Task: estimate the r²SCAN result for anatase TiO2 (I41/amd) (pressurized to 2.5 GPa).
Answer: hole effective mass mh* harmonically averaged over directions 1.436 mₑ
Measurements on TiO2 (anatase, I41/amd) at ambient pressure find a hole mass of 0.8 m_e.

Q: What does AM05 give for rock-salt NaCl (Fm-3m)?
A: The hole effective mass mh* harmonically averaged over directions is 1.292 mₑ.

Q: What does GGA-PBEsol give for trigonal ordered Sc0.5In0.5N (P3m1) (remark: doubtful)?
A: The hole effective mass mh* harmonically averaged over directions is 0.590 mₑ.

Q: What does SCAN give for fluorite-type BaCl2?
A: The hole effective mass mh* harmonically averaged over directions is 1.241 mₑ.

Q: What does GGA-PBEsol give for cubic ordered CuI0.25Br0.75 (P-43m)?
A: The hole effective mass mh* harmonically averaged over directions is 0.390 mₑ, the Hill-averaged shear modulus GH is 13.82 GPa, the Hill-averaged Young's modulus is 38.13 GPa, the maximum zone-centre vibrational frequency of the computational cell is 167.7 cm-1, the mixing enthalpy with respect to F-43m CuBr and F-43m CuI is 5.244 meV per atom and the Poisson's ratio (Voigt–Reuss–Hill average) is 0.379.

Task: estimate the GGA-PBE result for HfSi2O6 (C2) (on the lattice of TiSi2O6) (remark: doubtful).
Answer: hole effective mass mh* harmonically averaged over directions 2.086 mₑ

Q: What does GGA-PBE give for orthorhombic ordered W0.5Mo0.5O3 (Pmm2) (+1.5% equibiaxial strain in (010)) (remark: doubtful: the gap is so narrow that the bands may be inverted)?
A: The hole effective mass mh* harmonically averaged over directions is 1.728 mₑ.

Q: What does RPBE give for rhombohedral B2AsSb (R3m) (uniaxial [0001] strain of +1.5%)?
A: The hole effective mass mh* harmonically averaged over directions is 0.220 mₑ, the strain energy is 2.845 meV per atom and the uniaxial tensile stress (negative in compression) is 3.687 GPa.

Task: estimate the GGA-PBE result for RbLuAsI (R3m) (at 4 GPa).
Answer: hole effective mass mh* harmonically averaged over directions 0.745 mₑ

Task: estimate the r²SCAN result for B3 BeTe.
Answer: hole effective mass mh* harmonically averaged over directions 0.284 mₑ

Task: estimate the GGA-PBEsol result for a nanosheet of ordered Zn0.5Hg0.5Br2.
Answer: hole effective mass mh* harmonically averaged over directions 0.736 mₑ

Task: estimate the PBE+D3(BJ) result for perovskite MgKH3 (uniaxial [111] strain of -0.75%).
Answer: hole effective mass mh* harmonically averaged over directions 0.685 mₑ, strain energy 0.240 meV per atom and uniaxial tensile stress (negative in compression) -0.695 GPa

Q: What does revPBE give for zinc-blende BP (F-43m) (+2.25% shear strain between [110] and [001])?
A: The hole effective mass mh* harmonically averaged over directions is 0.292 mₑ.

Task: estimate the GLLB-SC result for marcasite FeS2 (pressurized to 5 GPa).
Answer: hole effective mass mh* harmonically averaged over directions 0.662 mₑ

Task: estimate the r²SCAN result for CaAl2C2 (P-3m1).
Answer: hole effective mass mh* harmonically averaged over directions 0.476 mₑ

Task: estimate the GLLB-SC result for cubic BAs (F-43m) (+3% biaxial strain in the (001) plane).
Answer: hole effective mass mh* harmonically averaged over directions 0.212 mₑ

Q: What does PBEsol+D3 give for cubic Mg4TeO7 (F-43m) (remark: doubtful)?
A: The hole effective mass mh* harmonically averaged over directions is 2.120 mₑ.

Task: estimate the GGA-PBE result for tetragonal PbBrCl (P4/nmm).
Answer: hole effective mass mh* harmonically averaged over directions 0.706 mₑ

Q: What does r²SCAN give for tetragonal Sn3Ti2O10 (P42/mnm)?
A: The hole effective mass mh* harmonically averaged over directions is 1.574 mₑ and the energy relative to the Cmm2 ordering is -5.140 meV per atom.

Q: What does r²SCAN+rVV10 give for monoclinic InB4N3As2 (Cm)?
A: The hole effective mass mh* harmonically averaged over directions is 0.525 mₑ.

Q: What does GGA-PBEsol give for rhombohedral ordered In0.5Al0.5N (R3m) (-1.5% equibiaxial strain in (0001))?
A: The hole effective mass mh* harmonically averaged over directions is 0.342 mₑ, the Hill-averaged shear modulus GH is 75.27 GPa, the Hill-averaged Young's modulus is 197.6 GPa, the c11 is 296.2 GPa and the c12 is 117.5 GPa.

Task: estimate the DFT-LDA result for cubic PtHfSi (F-43m) (-1.2% equibiaxial strain in (001)).
Answer: hole effective mass mh* harmonically averaged over directions 0.438 mₑ

Q: What does GGA-PBEsol give for rhombohedral Al3Sr2BaGe3H3 (R3)?
A: The hole effective mass mh* harmonically averaged over directions is 0.748 mₑ, the Hill-averaged shear modulus GH is 41.12 GPa, the Hill-averaged Young's modulus is 97.57 GPa, the maximum zone-centre vibrational frequency of the computational cell is 1224 cm-1, the mixing enthalpy with respect to P3m1 BaAlGeH and P3m1 SrAlGeH is 2.073 meV per atom and the Poisson's ratio (Voigt–Reuss–Hill average) is 0.186.

Q: What does GGA-PBE give for trigonal YLaO3 (P3m1) (remark: doubtful)?
A: The hole effective mass mh* harmonically averaged over directions is 1.191 mₑ.

Q: What does GGA-PBEsol give for trigonal ZrSiC2 (P3m1) (remark: doubtful)?
A: The hole effective mass mh* harmonically averaged over directions is 0.346 mₑ.

Q: What does r²SCAN give for 3C-SiC (F-43m)?
A: The hole effective mass mh* harmonically averaged over directions is 0.477 mₑ.
Experiment gives it a hole mass of 0.45 m_e (3C).

Task: estimate the r²SCAN result for monoclinic CuAgCs2O2 (C2/m).
Answer: hole effective mass mh* harmonically averaged over directions 0.818 mₑ

Task: estimate the GGA-PBEsol result for cubic perovskite YAlO3 (Pm-3m).
Answer: hole effective mass mh* harmonically averaged over directions 0.723 mₑ

Q: What does GLLB-SC give for SrAlSiH (P3m1)?
A: The hole effective mass mh* harmonically averaged over directions is 0.951 mₑ.

Q: What does mBJ give for YScGaN3 (P3m1) (-0.75% biaxial strain in the (0001) plane)?
A: The hole effective mass mh* harmonically averaged over directions is 0.762 mₑ.

Task: estimate the GGA-PBEsol result for defect chalcopyrite CdGa2S4 (I-4) (at 1.5 GPa).
Answer: hole effective mass mh* harmonically averaged over directions 0.429 mₑ, Hill-averaged shear modulus GH 23.73 GPa, Hill-averaged Young's modulus 61.08 GPa, c11 67.23 GPa and c12 32.38 GPa
In experiments on CdGa2S4 (I-4) at ambient pressure, the hole mass is 0.59 m_e (single crystal, 10 K, analysis of measured exciton spectra).